{"formula": "BaMgS2O8", "sg": "R-3, rhombohedral", "xc": "r2SCAN", "one-dimensional rms displacement of Ba atoms at 0 K [Å]": 0.040, "one-dimensional rms displacement of Mg atoms at 0 K [Å]": 0.052, "one-dimensional rms displacement of S atoms at 0 K [Å]": 0.041, "one-dimensional rms displacement of O atoms at 0 K [Å]": 0.061}
{"formula": "MnAgAu4Al2", "sg": "R-3m", "xc": "r²SCAN with spin–orbit coupling", "magneto-crystalline anisotropy energy density K_MCA [MJ/m³]": 0.89, "magnetocrystalline anisotropy (MCA) [meV per magnetic atom]": 0.73}
{"formula": "Al5Mn3", "sg": "I4/mmm, tetragonal", "case": "V_Mn^0, under Mn-rich growth conditions, 2a site at x = 0, y = 0, z = 0", "xc": "r2SCAN", "formation enthalpy [eV]": 1.44}
{"formula": "MnRbSeCl6", "sg": "P1, triclinic", "xc": "r²SCAN+U+rVV10 shifted to the HSE06 gap", "calculated absorption onset relative to the band gap [eV]": 0.03, "photon energy at which the direct absorption coefficient reaches 10 μm⁻¹ [eV]": 1.45, "linear absorption coefficient (direct transitions, 589 nm) [per μm]": 0.00, "limiting efficiency of a 0.5-micrometre-thick solar cell based on the direct absorption spectrum [%]": 17.8}
{"formula": "C6H6Cl5NZr", "sg": "P21/c", "xc": "r²SCAN+rVV10", "N-site Vzz [×10²¹ V/m²]": -5.78, "quadrupole asymmetry parameter for nitrogen": 0.35, "absolute value of the nuclear quadrupole coupling constant of nitrogen [MHz]": 2.85, "highest NQR transition frequency for N [MHz]": 2.39, "Zr-site Vzz [×10²¹ V/m²]": 3.88, "quadrupole asymmetry parameter for zirconium": 0.82}
{"formula": "Zn3Hg3Mg2Se8", "sg": "P3m1, trigonal", "xc": "PET-OMAD-S+D3(BJ) (machine-learned potential)", "remark": "without LO-TO splitting", "top zone-centre optical mode [cm⁻¹]": 321}
{"formula": "CaAs3", "sg": "P-1, triclinic", "xc": "r2SCAN", "Ca-site Vzz [×10²¹ V/m²]": 1.54, "quadrupole asymmetry parameter for calcium": 0.84, "absolute value of the nuclear quadrupole coupling constant of calcium [MHz]": 1.51, "highest NQR transition frequency for Ca [MHz]": 0.300}
{"formula": "Fe2NbTi", "sg": "P4/mmm, tetragonal", "xc": "r2SCAN", "site-projected magnetic moment of Ti [μ_B]": -0.80, "site-projected magnetic moment of Nb [μ_B]": -0.54, "site-projected magnetic moment of Fe [μ_B]": 1.77}
{"formula": "Ga7Rb", "sg": "R-3m, rhombohedral", "xc": "r2SCAN", "unscreened Drude ħω_p [eV]": 2.45, "lowest principal unscreened plasma frequency [eV]": 0.78, "lowest plasmon excitation energy [eV]": 11.93, "total solar absorptance of an opaque surface [%]": 42, "VLT (10 nm film) [%]": 12, "hyperbolic bandwidth [eV]": 0.00}
{"formula": "GaYRb2Cl6", "sg": "R-3, rhombohedral", "xc": "r²SCAN+rVV10 shifted to the HSE06 gap", "static refractive index n(0)": 1.76, "electronic contribution to the dielectric constant": 3.09, "589 nm refractive index": 1.80, "double refraction at long wavelengths": 0.028, "birefringence Δn at 589 nm": 0.029, "Vd": 26}
{"formula": "Mg3PBrI2", "sg": "Pm, monoclinic", "xc": "PBEsol", "remark": "without LO-TO splitting", "top zone-centre optical mode [cm⁻¹]": 416}
{"formula": "pyrochlore V2Lu2O7", "sg": "Fd-3m, cubic", "xc": "r²SCAN+U", "Lu-projected ⟨ωph⟩ [cm⁻¹]": 106, "V-projected ⟨ωph⟩ [cm⁻¹]": 272, "O-projected ⟨ωph⟩ [cm⁻¹]": 414}
{"formula": "Bi2AgSbO6", "sg": "R3, rhombohedral", "xc": "r2SCAN", "E_form [eV per atom]": -1.19}
{"formula": "C9H20Cl4N4O2Si", "sg": "P21, monoclinic", "xc": "r²SCAN+rVV10", "volume [Å³/atom]": 10.2}
{"formula": "SnGe2Br6", "sg": "P-3m1, trigonal", "xc": "r²SCAN+rVV10", "Sn-site Vzz [×10²¹ V/m²]": 0.012, "quadrupole asymmetry parameter for tin": 0.00, "Ge-site Vzz [×10²¹ V/m²]": 0.88, "quadrupole asymmetry parameter for germanium": 0.00, "absolute value of the nuclear quadrupole coupling constant of germanium [MHz]": 4.19, "highest NQR transition frequency for Ge [MHz]": 0.698}
{"formula": "InN", "sg": "F-43m", "case": "-1.6% biaxial strain in the (001) plane", "xc": "r2SCAN", "remark": "without LO-TO splitting", "top zone-centre optical mode [cm⁻¹]": 478, "observed": "InN (F-43m): highest zone-centre phonon 457 cm⁻¹ (film, Raman scattering)"}
{"formula": "MnCoYBaO5", "sg": "P4mm, tetragonal", "xc": "r²SCAN+U", "nearest-neighbour Mn–O distance [Å]": 1.98, "nearest-neighbour Co–O distance [Å]": 1.99, "nearest-neighbour Y–O distance [Å]": 2.36, "nearest-neighbour Ba–O distance [Å]": 2.76}
{"formula": "InAlSb2", "sg": "R3m", "case": "electrons", "xc": "r²SCAN with spin–orbit coupling", "remark": "The undoped crystal's own electrons and holes change the coefficient by 10 μV/K or more up to 10¹⁸ per cm³ at 900 K, and the second set's often at heavier doping and lower temperature too. Those values hang on the gap, and on giving electrons and holes the same relaxation time. r2SCAN usually makes a gap too narrow. HSE06 gives these bands a gap of 0.91 eV", "maximum S²σ/τ at 300 K [×10¹⁰ W/(m K² s)]": 9.8, "maximum S²σ/τ at 600 K [×10¹⁰ W/(m K² s)]": 40, "maximum S²σ/τ at 900 K [×10¹⁰ W/(m K² s)]": 89}
{"formula": "kesterite copper zinc tin selenide", "case": "Li_Zn", "xc": "r²SCAN with HSE06 band edges", "(0/-) charge transition level above the VBM [eV]": 0.03, "(0/-) charge transition level below the CBM [eV]": 0.75}
{"formula": "Tl2PdHgBr6", "sg": "C2/m", "xc": "LDA", "calculated band gap [eV]": 1.19}
{"formula": "SnGeSi", "sg": "P3m1", "xc": "r2SCAN", "lowest optical-branch frequency at the BZ center (negative for an imaginary mode) [cm⁻¹]": 48.00}
{"formula": "Ag3Cu3P2S8", "sg": "P1", "case": "Cu vacancy, site 1a at 0.49 0.86 0.75", "xc": "HSE06", "(0/-) charge transition level above the VBM [eV]": 0.13, "(0/-) charge transition level below the CBM [eV]": 2.20}
{"formula": "NiTlRbBr4", "sg": "P21/m, monoclinic", "xc": "r²SCAN+U+rVV10", "energy above the ground-state hull [meV per atom]": 64, "density [g/cm³]": 4.88, "ΔHf (incl. SOC) [eV per atom]": -1.049}
{"formula": "Mn3WO6", "sg": "R-3", "case": "(11-20) surface, ending in half a plane of Mn over 2 O", "xc": "r²SCAN+U", "specific surface energy [J/m^2]": 0.96}